Calculated properties

1. Ac1 Ce2 K3 S6 (C2/m): r2SCAN+rVV10 distance to the convex hull 4 meV/atom, cohesive energy of the solid 4.97 eV per atom, density 3.92 g/cm^3, heat of formation with spin-orbit effects included -2.154 eV per atom
2. H1 Pt1 Zr1 (P4/nmm): r2SCAN partial DOS of Zr 4d states at EF per eV and Zr atom 0.53, partial DOS of Pt 5d states at EF per eV and Pt atom 0.14, partial DOS of H 1s states at EF per eV and H atom 0.021
3. C10H20N6NiO8S2 (P-1): r2SCAN+rVV10 distance to the convex hull 154 meV/atom, cohesive energy of the solid 4.47 eV per atom, density 1.90 g/cm^3
4. ZnBeTe2 (Pmc21): r2SCAN+rVV10 shifted to the HSE06 gap static index of refraction (electronic only) 2.66, ε∞ 7.10, refractive index at a wavelength of 589 nm 2.85, double refraction at long wavelengths 0.041, double refraction for 589 nm light 0.050, optical absorption edge at 1 μm⁻¹ (direct transitions only) 3.11 eV
5. ilmenite-type LiNbO3 (R-3): Boltzmann equation in r2SCAN coherence fraction κC/(κP + κC) at 300 K from r2SCAN BTE calculations 19.15 %, lattice thermal conductivity anisotropy ratio κ_max/κ_min at 300 K (BTE, r2SCAN) 1.36, lattice thermal conductivity along the least conductive direction at 300 K (r2SCAN) 2.40 W/(m K), r2SCAN BTE mode-averaged phonon linewidth normalized by frequency at 300 K 7.40 %, mean κ_lat at T = 300 K obtained by solving the phonon Boltzmann equation with r2SCAN force constants 2.92 W/(m K); vs experiment: LiNbO3 (trigonal, R3c): thermal conductivity = 4.2 W/(m K) (298 K)
6. F12 Na1 Rb2 Rh3 (R-3m): HSE06 computed direct band gap 3.39 eV, bandgap calculated with spin–orbit coupling (SOC) 3.23 eV, computed lowest direct energy gap with spin–orbit effects 3.23 eV
7. alpha-PbO2-type GeO2 (Pbcn), substitutional C impurity at the O site (C_O), growth conditions giving the lowest defect formation energy: r2SCAN with HSE06 band edges (remark: further charges may be stable) energy of formation for net charge +1 with the electron chemical potential at the VBM 2.09 eV, energy of formation for net charge 0 with the electron chemical potential at the VBM 4.37 eV, energy of formation for net charge -1 with the electron chemical potential at the VBM 7.45 eV
8. Ag1 Ni4 Pt5 (P4/mmm): r2SCAN+SOC spin-only magnetisation 0.46 T
9. Al1 Pt8 (I4/mmm), -2% uniaxial strain parallel to [001]: GFN1-xTB (tight binding) ΔE vs. the undeformed cell 1.800 meV/atom, uniaxial normal stress (compression negative) -1.714 GPa
10. Ba2Ti5O9 (Pmm2): r2SCAN+U c-axis hole effective mass 0.74 m_e, hole eff. mass (b direction) 0.94 m_e, hole effective mass along the a axis 2.0 m_e
11. C15 YFe2(110) surface (Fd-3m), terminated by half a layer of Fe, with YFe beneath: r2SCAN vacuum work function 3.56 eV
12. C2 O1 Zr3 (C2/m): r2SCAN average Bader volume of Zr 11.9 Å3, average Bader volume of C 14.4 Å3, average Bader volume of O 12.3 Å3
13. Co2 In3 Sc3 (Immm): r2SCAN largest sphere-integrated spin magnetisation 1.50 μ_B
14. C2 S1 Se1 Y4 (R3m): PBEsol atomic volume 19.1 Å^3/atom
15. Ag1 Al1 S2 (R-3m): HSE06 computed electronic band gap 2.65 eV; vs experiment: Ag1 Al1 S2 (I-42d): band gap = 3.19 eV (single crystal, 300 K, thermoreflectance)
16. Ca1 In2 Sb1 (P4/mmm), at 3 GPa: AM05 atomic volume 24.6 Å^3/atom
17. hexagonal PtSb(10-11)/rutile CoF2(110) interface: r2SCAN+rVV10 shortest interfacial contact distance 2.43 Å, interfacial dipole shift -1.06 eV
18. Au2 La3 N1 (C2/c): r2SCAN imaginary part of the dielectric constant due to interband transitions at 3 eV 8.4, imaginary part of the dielectric constant due to interband transitions at 5 eV 7.8
19. Sn2 Sr1 Zn1 (Cmcm): MS-PBEl computed electronic band gap 0.00 eV
20. Np2 Rb1 S8 Sb1 (Cm): r2SCAN+rVV10 atomic volume 25.5 Å^3/atom
21. Ag1 Mg2 Sc3 (P4/mmm): PBEsol lowest q = 0 optical phonon frequency ν_opt (minus sign if imaginary) 88.93 cm-1, 300 K lattice-scattering resistivity in the basal plane 37.25 micro-ohm cm, phonon-limited resistivity along the c axis at 300 K 41.01 micro-ohm cm, electron-phonon coupling strength λ 0.367, electron mean free path λ (300 K) 3.685 nm
22. tetragonal AlInAs2(001) [zincblende (100)]/monoclinic Li3TaO4(001) interface: r2SCAN+rVV10 work per unit area to separate the interface into two free surfaces 0.85 J/m^2, shortest interfacial contact distance 2.15 Å, interfacial dipole shift 0.56 eV
23. Ga2 Mg1 O4 (P4122), substitutional Zn impurity at the Ga site (Zn_Ga), Wyckoff position 4c at (0.25, 0.25, 0.38), growth conditions giving the defect its lowest formation energy: r2SCAN with HSE06 band edges (remark: further charges may be stable) ΔHf (EF = E_VBM + Eg/2) 0.70 eV
24. In1 Mo2 O8 Tl1 (Pnma): r2SCAN number of 6s electrons per thallium atom in filled states 1.9, barycentre of the filled part of the Tl 6s band referenced to the valence band edge Ev -1.80 eV, number of 6p electrons per thallium atom in filled states 0.4, barycentre of the filled part of the Tl 6p band referenced to the valence band edge Ev -2.26 eV, number of 5s electrons per indium atom in filled states 0.5, barycentre of the filled part of the In 5s band referenced to the valence band edge Ev -5.37 eV
25. HgSe0.238Te0.762 (P3221), random alloy: r2SCAN+rVV10 mean nearest-neighbor Hg–Se bond distance 2.56 Å, mean nearest-neighbor Hg–Te bond distance 2.71 Å
26. Ba1 Li1 O4 P1 (P31c), p-type carriers: r2SCAN+SOC S (600 K, doping 1e+18 cm⁻³) 781 μV/K, S (600 K, doping 1e+19 cm⁻³) 582 μV/K, S (600 K, doping 1e+20 cm⁻³) 385 μV/K, S (600 K, doping 1e+21 cm⁻³) 196 μV/K
27. Be1 K1 Te3 Ti1 (P21/m): r2SCAN+rVV10 net spin moment 0.17 μB per atom
28. Al1 Ge1 Na1 (P4/nmm), electrons in the conduction band: r2SCAN+SOC (remark: The undoped crystal's own electrons and holes change the coefficient by 10 μV/K or more up to 10²⁰ per cm³ at 300 K, up to 10²⁰ at 600 K and up to 10²⁰ at 900 K, and the second set's often at heavier doping and lower temperature too. Those values, of which some even have their sign reversed, hang on the overlap, and on giving electrons and holes the same relaxation time. r2SCAN can close a real gap. HSE06 gives these bands no gap) maximum PF/τ at 300 K 6.6 ×10¹⁰ W/(m K² s), maximum PF/τ at 600 K 24 ×10¹⁰ W/(m K² s), maximum PF/τ at 900 K 45 ×10¹⁰ W/(m K² s)
29. Pt3 Sb1 Sn2 (Cmcm): r2SCAN ΔEf -0.55 eV per atom
30. 2H-CuInO2 (P63/mmc), electrons: r2SCAN+SOC (remark: The undoped crystal's own electrons and holes change the coefficient by 10 μV/K or more up to 10¹⁸ per cm³ at 600 K and up to 10¹⁹ at 900 K, and the second set's often at heavier doping and lower temperature too. Those values hang on the gap, and on giving electrons and holes the same relaxation time. r2SCAN usually makes a gap too narrow. HSE06 gives these bands a gap of 1.68 eV) maximum PF/τ at 300 K 2.9 ×10¹⁰ W/(m K² s), maximum PF/τ at 600 K 8.9 ×10¹⁰ W/(m K² s), maximum PF/τ at 900 K 16 ×10¹⁰ W/(m K² s)
31. Zr2Pd4ZnAl (P-3m1): PET-OMat-S (machine-learned potential) elastic stiffness coefficient c44 35.59 GPa, Poisson's ratio (Voigt–Reuss–Hill average) 0.354, longitudinal acoustic velocity (polycrystalline average) 4.881 km s⁻¹, transverse sound velocity vt of the polycrystalline aggregate 2.323 km s⁻¹, elastic-constant Debye temperature TD 300.6 K
32. Ca1 Fe4 Sb12 (Im-3): r2SCAN ΔEf -0.08 eV per atom